DFT results

Sc2MoO6 (P42/mnm) by r²SCAN+U → net magnetization 0.00 μB per atom
MgZrGaAl (Pmmm) by r²SCAN → number of electrons in occupied 3p states per Al atom 2.4, occupied Al 3p band center relative to the Fermi level -3.21 eV
Mg2Ni2Zn (Immm) by r²SCAN → worst-axis resistivity scaling figure of merit ρ0 × λ 12.8 ×10⁻¹⁶ Ω m²
K2Sn2O3 (I213), holes by HSE06+SOC → Seebeck coefficient S at T = 900 K and doping concentration 1e+18 cm⁻³ 468 μV K⁻¹, Seebeck coefficient S at T = 900 K and doping concentration 1e+19 cm⁻³ 274 μV K⁻¹, Seebeck coefficient S at T = 900 K and doping concentration 1e+20 cm⁻³ 112 μV K⁻¹
Cs4AsI (R-3m), neutral Cs vacancy (VCs) (next to 1 As), 24 atoms per supercell by r²SCAN → largest atomic shift in the host crystal 0.276 Å
rhenium(VII) oxide (Re2O7) (Cmc21) by r²SCAN → net magnetization 0.00 μB per atom
AgAu2Zn (Imm2) by r²SCAN → absorptive part of the interband relative permittivity at 3 eV 6.8, absorptive part of the interband relative permittivity at 5 eV 4.2
BaHgSe2 (Pmc21), at the r2SCAN+rVV10 geometry by HLE17 → calculated energy band gap 1.23 eV [lab value: band gap 1.56 eV (optical diffuse reflectance spectroscopy)]
MnCoAl5 (P4/mmm) by r²SCAN → orbital-resolved DOS at EF for Mn 3d (eV⁻¹ per Mn atom) 0.47, orbital-resolved DOS at EF for Co 3d (eV⁻¹ per Co atom) 0.40, orbital-resolved DOS at EF for Al 3p (eV⁻¹ per Al atom) 0.16
SrZnSi (P63/mmc) by r²SCAN+SOC (remark: The undoped crystal's own electrons and holes change the coefficient by 10 μV/K or more up to 10²⁰ per cm³ at 300 K, up to 10²⁰ at 600 K and up to 10²¹ at 900 K, and the second set's often at heavier doping and lower temperature too. Those values, of which some even have their sign reversed, hang on the overlap, and on giving electrons and holes the same relaxation time. r2SCAN can close a real gap. HSE06 gives these bands no gap) → equilibrium electron-hole pair density of the undoped crystal at 300 K 4.6e+20 cm^-3, equilibrium electron-hole pair density of the undoped crystal at 600 K 5e+20 cm^-3, equilibrium electron-hole pair density of the undoped crystal at 900 K 5.8e+20 cm^-3
Zr2SnN (R3m) by GGA-PBEsol → elastic stiffness coefficient c13 103.0 GPa, elastic stiffness coefficient c33 268.2 GPa, elastic stiffness coefficient c44 90.96 GPa, ħω_p (directional average) 5.114 eV, basal-plane Drude plasma energy ħω_p 5.797 eV, c-axis Drude plasma frequency 3.355 eV
SC16 gallium arsenide, biaxial ε∥ = +1.5%, (111) plane by bond-order (force field) → volume 20.9 Å3/atom [lab value: unstrained GaAs (F-43m): volume 22.59 Å³/atom (diffraction)]
ZrMo2B4 (Immm), (100)-oriented surface, t_film = 7.8 Å by HSE → WF 4.34 eV
Pb3As2Se6 (P-3) by r²SCAN+rVV10 → convex hull distance ΔE_hull 48 meV/atom, cohesive energy 3.26 eV atom⁻¹, D_calc 6.44 g/cc, E_form (SOC) -0.318 eV atom⁻¹
Ca3Rh4Sn4 (I-43m) by r²SCAN → volume-normalized absorption cross section of a small nanosphere in water (400–700 nm) 20 μm²/μm³, volume-normalized absorption cross section of a small nanosphere in water (700–1350 nm) 8.0 μm²/μm³
ScCr2AlO6 (R3), +0.8% uniaxial strain along [0001] by LDA+U → net magnetization 0.60 μB per atom